{"formula": "MnZrTaO6", "sg": "P42nm", "xc": "r2SCAN+U", "volume [Å³ per atom]": 11.8}
{"formula": "Cu3Au-type NbIr3", "case": "+3% uniaxial strain along [110]", "xc": "DFT-PBEsol", "volume [Å³ per atom]": 14.9, "observed": "unstrained NbIr3 (Pm-3m): volume 14.75 Å³/atom (diffraction)"}
{"formula": "Y4Ni11In20", "sg": "C2/m", "xc": "DFT (r2SCAN)", "volume [Å³ per atom]": 18.8, "observed": "volume 18.91 Å³/atom (diffraction)"}
{"formula": "BiSeCl", "sg": "P21/m", "xc": "DFT (LDA)", "volume [Å³ per atom]": 27.8}
{"formula": "CsAgPuBr5", "sg": "C2/c", "xc": "r2SCAN+rVV10", "volume [Å³ per atom]": 37.1}
{"formula": "MnPtF6", "sg": "R-3", "case": "+2% uniaxial strain along [11-20]", "xc": "DFT-PBEsol", "volume [Å³ per atom]": 14.1, "observed": "unstrained MnPtF6 (R-3): volume 13.30 Å³/atom (diffraction)"}
{"formula": "Ag10InSn", "sg": "C2/m", "xc": "DFT (r2SCAN)", "volume [Å³ per atom]": 18.1}
{"formula": "Y6RuCu5", "sg": "Cmmm", "xc": "DFT (r2SCAN)", "volume [Å³ per atom]": 20.6}
{"formula": "AgGaSSe", "sg": "I212121", "xc": "SevenNet-0 (machine-learned potential)", "volume [Å³ per atom]": 23.9}
{"formula": "ordered Ca2Cu4Si0.5Ge0.5As3", "sg": "I-42m", "xc": "BEEF-vdW", "volume [Å³ per atom]": 18.2}
{"formula": "Cs2Li2RhO4", "sg": "Immm", "xc": "DFT (r2SCAN)", "volume [Å³ per atom]": 16.1}
{"formula": "GeN4H10F6", "sg": "P21/c", "xc": "r2SCAN+rVV10", "volume [Å³ per atom]": 7.7}
{"formula": "TlCaI3", "sg": "Cmcm", "xc": "r2SCAN+rVV10", "volume [Å³ per atom]": 38.9}
{"formula": "ordered CdGeAs0.5P1.5", "sg": "C2", "xc": "DFT (r2SCAN)", "volume [Å³ per atom]": 23.1}
{"formula": "CaMgPH", "sg": "R-3m", "xc": "hybrid DFT (HSE06)", "volume [Å³ per atom]": 18.5}
{"formula": "ordered Hg0.6Zn0.4Te", "sg": "I-4m2", "case": "-2.4% uniaxial strain along [001]", "xc": "r2SCAN+D3(BJ)", "volume [Å³ per atom]": 31.8}